HSE06 run on Mg3Fe4V6O24 in P-1 finished: theoretical band gap = 3.71 eV
HSE06 run on Hg3BeTe4 in I-42m finished: theoretical band gap = 0.79 eV
HSE06 run on Al6Ge5 in R-3c finished: theoretical band gap = 0.85 eV
HSE06 run on Cu2ZnSi0.75Ge0.25Te4 in I-42m, random alloy finished: theoretical band gap = 0.80 eV
r2SCAN run on BaGe3S4 in Cmmm finished: theoretical band gap = 0.48 eV
PBEsol run on Na4Au2I5Cl in C2/m finished: theoretical band gap = 0.92 eV
HSE06 run on Sr2CuUS5 in Cmc21 finished: theoretical band gap = 1.03 eV
r2SCAN+rVV10 run on C6H8CuN6O8 in P21/c finished: theoretical band gap = 2.03 eV
DD-RSH-CAM run on MgTa2O6 in P42/mnm, -3% uniaxial strain along [110] finished: theoretical band gap = 5.53 eV [measured: unstrained MgTa2O6 (P42/mnm): band gap 4.28 eV (absorption edge in optical transmission)]
vdW-DF-cx run on Au2Cu3 in R-3m finished: theoretical band gap = 0.00 eV
PBEsol+DMFT run on V2ZrCo3 in P4/mmm finished: theoretical band gap = 0.00 eV
HSE06 run on LiSnNO in R3m, on the lattice of LiGeNO finished: theoretical band gap = 2.94 eV
HSE06 run on SrCrReO6 in P312 finished: theoretical band gap = 2.49 eV
r2SCAN run on TbInO3 in P63cm (remark: 4f levels left out) finished: theoretical band gap = 2.60 eV
HSE06 run on CsPaOS2 in P21/m finished: theoretical band gap = 3.46 eV
HSE06 run on FeH2Br5 in P21/m finished: theoretical band gap = 2.56 eV